First-principles data

Crystal; Space group; System; Method; Remark; Result; lab value
tetragonal Sr2CaZn4Ga3; P-4m2; -; r2SCAN meta-GGA; -; density 5.05 g/cm³; -
monoclinic strontium orthovanadate; C2; biaxially strained by +0.8% in the (001) plane; PET-OMAD-S+D3(BJ) (machine-learned potential); -; "energy relative to the unstrained cell 0.735 meV/atom; mean in-plane stress, positive in tension 1.085 GPa"; -
orthorhombic TaRu16Si15; Pmmm; -; r2SCAN meta-GGA; -; centre of the filled Ru d states -3.88 eV; -
cubic Li3Pb; Fm-3m; -; r2SCAN meta-GGA; -; "absorption of a small sphere in water (400 to 700 nm) 22 μm²/μm³; absorption of a small sphere in water (700 to 1350 nm) 8.2 μm²/μm³"; -
tetragonal Ca2NiO4; I4/mmm; -; r2SCAN+U; -; "shear modulus 75.1 GPa; Young's modulus 190 GPa; Poisson ratio 0.27; density 4.20 g/cm³; hydrostatic bulk modulus 135 GPa; universal anisotropy index 0.13"; -
orthorhombic Mg6Sn2Ge(013) slab; Immm; Mg termination above 2 Mg; r2SCAN meta-GGA; -; outer atoms move out from slab middle (Mg) -0.26 Å; -
triclinic HfTe4Br6; P-1; -; r2SCAN+rVV10; -; "mean Bader basin volume (Hf) 12.5 Å³; mean Bader basin volume (Te) 36.2 Å³; mean Bader basin volume (Br) 37.5 Å³"; -
La2Y5Sc2; P-1; -; r2SCAN meta-GGA; metallic, and in good metals electrons carry most of the heat; "bulk over shear modulus 1.71; longitudinal sound speed 3.66 km/s; transverse sound speed 2.10 km/s; mean sound speed 2.33 km/s; Debye temperature 218 K; minimum lattice thermal conductivity 0.43 W/(m K)"; -
monoclinic Fe2RuIr8; C2/m; -; DFT (PBEsol); not the ground state; "mean distance from Fe to its 12 nearest neighbours 2.663 Å; mean distance from Ru to its 12 nearest neighbours 2.682 Å"; -
V2C/diamond(100) stack; -; -; r2SCAN meta-GGA; -; interface energy 4.18 J/m²; -
cubic Ti6Ir7Ga16; Fm-3m; -; r2SCAN meta-GGA; -; density 10.2 g/cm³; -
Ba3Y2WO9; Immm; -; r2SCAN meta-GGA; has imaginary modes; "electronic permittivity 4.31; refractive index 2.08; birefringence 0.001; reflectance below the gap 0.122; electronic polarisability 29.2 Å³ per formula unit; highest polar longitudinal frequency 822 cm-1"; -
tetragonal La4AgZn; P4/mmm; -; r2SCAN meta-GGA; -; "reflectance (450 nm) 59 %; reflectance (550 nm) 64 %; reflectance (633 nm) 62 %; reflectance (650 nm) 62 %"; -
rhombohedral K2BaMo2O8; R-3m; -; HISS; -; volume 17.3 Å³ per atom; -
trigonal NaLi2LaP2; P-3m1; for T = 600 K; r2SCAN meta-GGA; -; "median free path (heat carriers) 14 nm; median speed (heat carriers) 2.9 km/s; median lifetime (heat carriers) 4.3 ps"; -
monoclinic Ba3SrPd4Te4; C2; biaxially strained by +1.5% in the (010) plane; DFT (PBEsol); -; "energy relative to the unstrained cell 3.248 meV/atom; mean in-plane stress, positive in tension 1.338 GPa"; -
Sr3Ga2As4; C2/c; -; r2SCANh; without LO-TO splitting; top optical phonon 242 cm⁻¹; -
hexagonal Ho6CoBi2; P-62m; -; r2SCAN+DMFT at 600 K with a fixed double counting, paramagnetic; 4f levels left out; "paramagnet's gap by DMFT 0.0 eV; mass enhancement by DMFT 1.10"; -
I4/mcm W5Si3(100) on Fm-3m TiN(100); -; -; r2SCAN+rVV10; -; "work of separation 1.80 J/m²; shortest distance across 2.13 Å; contact potential 1.65 eV"; -
trigonal SmYGeI2; P3m1; -; r2SCAN+rVV10; -; "nearest neighbours (Y–Ge) 2.90 Å; nearest neighbours (Sm–Ge) 2.93 Å; nearest neighbours (Y–I) 3.15 Å; nearest neighbours (Sm–I) 3.20 Å"; -
Sc7IrMo8O32; C2/m; -; r2SCAN+U; -; "largest atomic moment 0.57 μB; magnetisation 0.00 T; lead of parallel spins over the best other order -3 meV per magnetic atom"; -
TbPt2In; P63/mmc; -; HSE06 hybrid DFT; -; "density of states within about 0.2 eV of the Fermi level 0.436 states/eV per atom; spin polarisation near the Fermi level 5.53 %; largest spin moment on one atom 6.073 μB"; -
Sc2Ni2Sn; P4/mbm; -; BEEF-vdW; -; volume 17.3 Å³ per atom; volume 17.00 Å³/atom (diffraction)
cubic SnSi; F-43m; temperature: 300; Boltzmann equation in r2SCAN+rVV10; -; "mean lattice thermal conductivity in r2SCAN with dispersion forces at 300 K 79.5 W/(m K); lattice thermal conductivity in its worst direction at 300 K by the Boltzmann equation in r2SCAN 79.50 W/(m K); ratio of the best direction's lattice thermal conductivity to the worst's at 300 K by the Boltzmann equation in r2SCAN 1.00; mean width of the phonons, as a share of their frequency, at 300 K by the Boltzmann equation in r2SCAN 0.14 %; share of the lattice thermal conductivity that is tunnelling between modes at 300 K by the Boltzmann equation in r2SCAN 0.35 %"; -